First-principles data

[PBEsol+DMFT] L12 CrCo3 [Pm-3m]: electronic specific-heat coefficient γ = 24.820 mJ/(mol K²)
[PBEsol+DMFT] Fe2Ca2Ge2N [C2/m]: electronic specific-heat coefficient γ = 9.961 mJ/(mol K²)
[PBEsol+DMFT] RhCoMgCa2 [C2/c]: electronic specific-heat coefficient γ = 38.480 mJ/(mol K²)
[PBEsol+DMFT] NiCo6Pt [P-6m2]: electronic specific-heat coefficient γ = 138.32 mJ/(mol K²)
[PBEsol+DMFT] FeTa5 [P4/mmm], +2.4% biaxial strain parallel to (100), zero out-of-plane strain: electronic specific-heat coefficient γ = 16.926 mJ/(mol K²)
[PBEsol+DMFT] NiCoRhIr [R3m]: electronic specific-heat coefficient γ = 35.500 mJ/(mol K²)
[PBEsol+DMFT] Ga5Co6Hf (010) [Cmmm], 12.2 Å thick film: electronic specific-heat coefficient γ = 39.06 mJ/(mol K²)
[PBEsol+DMFT] Ti2FeAl3 [P63/mmc], (10-10) surface, 8.7 Å film: electronic specific-heat coefficient γ = 26.784 mJ/(mol K²)
[PBEsol+DMFT] YCrFeCoC [Pmmm], -4.5% biaxial strain in the (001) plane, other dimensions held: electronic specific-heat coefficient γ = 25.075 mJ/(mol K²)
[PBEsol+DMFT] CoNiMg2Sb2 [Ibam]: electronic specific-heat coefficient γ = 26.040 mJ/(mol K²)
[PBEsol+DMFT] vanadium dioxide(R) (VO2): electronic specific-heat coefficient γ = 21.429 mJ/(mol K²)
[PBEsol+DMFT] 3R-niobium disulfide (NbS2) [R3m], pressurized to 4 GPa: electronic specific-heat coefficient γ = 7.095 mJ/(mol K²); vs experiment: NbS2 (P63/mmc): Sommerfeld coefficient = 18.39 mJ/(mol K²) (below 10 K, from the heat capacity, on a polycrystal)
[PBEsol+DMFT] Pt4VSe10 [C2/m]: electronic specific-heat coefficient γ = 65.19 mJ/(mol K²)
[PBEsol+DMFT] Ru2NiSn3 [Cmmm], on the lattice of Fe2NiSn3: electronic specific-heat coefficient γ = 24.408 mJ/(mol K²)
[PBEsol+DMFT] WMo3N4 [P-6m2]: electronic specific-heat coefficient γ = 10.456 mJ/(mol K²)
[PBEsol+DMFT] SnIn3Au10Co2 [Cm]: electronic specific-heat coefficient γ = 51.44 mJ/(mol K²)